| crystal | symmetry | system | method | remark | result | lab value |
|---|---|---|---|---|---|---|
| MgF₂(110)/NbFeSb(110) | - | - | r²SCAN+rVV10 | - | work of separation 0.53 J/m²; shortest distance across 2.28 Å; interface dipole 0.62 eV | - |
| ZnAlAsS | R3m | - | r²SCAN+rVV10 | - | bulk modulus 77 GPa | - |
| C₈H₇NO₃ | Pc | - | r²SCAN+rVV10 | - | hole mass (along a) 5.2 m_e; hole mass (along b) 6.4 m_e | - |
| Mo(110) on Li3PO4(010) (lithiophosphate structure) | - | - | r²SCAN+rVV10 | this method failed a lab check: a work of adhesion's change between two substrates | work of separation 0.73 J/m²; work of adhesion (at most twice the metal's surface energy) 0.73 J/m²; contact angle 142 degrees | - |
| CdF₆Ga | R3̄ | - | hybrid DFT (HSE06) | doubtful: it includes the strain energy of another functional's geometry | energy of formation -2.02 eV/atom | - |
| Al₂As₃Ga₄P₃ | P3m1 | - | PET-OMAD-S (machine-learned potential) | without LO-TO splitting | top optical phonon 427 cm-1 | - |
| VCo3 | Pm-3m | - | DFT (r2SCAN) | - | shear modulus 114 GPa; Young's modulus 293 GPa | - |
| trigonal selenium | - | P at a substitutional site, growth conditions most conducive to defect formation | r²SCAN+rVV10 with HSE06 band edges | - | formation energy with Fermi level in mid gap 0.75 eV | - |
| CsF₂O₄SSb | Pna2₁ | - | DFT (r2SCAN) | - | nearest neighbours (S–O) 1.45 Å; nearest neighbours (Sb–F) 1.93 Å; nearest neighbours (Cs–F) 3.03 Å | - |
| AgCa₂Cd | Fm3̄m | - | DFT (LDA) | - | lowest optical phonon at the zone centre (negative if imaginary) 80.08 cm⁻¹ | - |
| GeNi₅Ti | P4/mmm | - | DFT (r2SCAN) | - | elastic constant (C11) 266 GPa; elastic constant (C12) 148 GPa; elastic constant (C13) 154 GPa; elastic constant (C33) 256 GPa; elastic constant (C44) 104 GPa; elastic constant (C66) 99.7 GPa | - |
| NaTl2AlBr6 | P-3m1 | - | r²SCAN+rVV10 | - | field gradient Vzz (Na) -0.35 ×10²¹ V/m²; field gradient's asymmetry (Na) 0.00; quadrupole coupling size (Na) 0.891 MHz; highest NQR line (Na) 0.446 MHz; field gradient Vzz (Tl) -0.68 ×10²¹ V/m²; field gradient's asymmetry (Tl) 0.00 | - |
| K2EuF5 | Pnma | 151Eu Mössbauer spectrum | DFT (r2SCAN) | - | isomer shift against EuF3 (Eu) 2.0 mm/s | - |
| Na2In2GeS6 | Cc | - | SCAN | - | volume 25.4 Å³/atom | volume = 25.07 Å³/atom (293 K, diffraction) |
| Hf3ZrC2 | R-3m | - | Eliashberg theory (on r²SCAN's linear response, with PBEsol's spin-orbit correction) | - | Sommerfeld coefficient γ in r2SCAN, with any correction for spin-orbit coupling 11.52 mJ/(mol K²); superconducting temperature by anisotropic Eliashberg theory in r2SCAN, with any correction for spin-orbit coupling 0.6 K; electron-phonon coupling λ 0.43; superconducting temperature by isotropic Eliashberg theory in r2SCAN, with any correction for spin-orbit coupling 0.5 K; London penetration depth without defects in r2SCAN, with any correction for spin-orbit coupling 67 nm; coherence length without defects in r2SCAN, with any correction for spin-orbit coupling 690 nm | - |
| Mg2Cd2TeSe3 | C2 | - | hybrid DFT (HSE06) | - | calculated band gap 2.38 eV | - |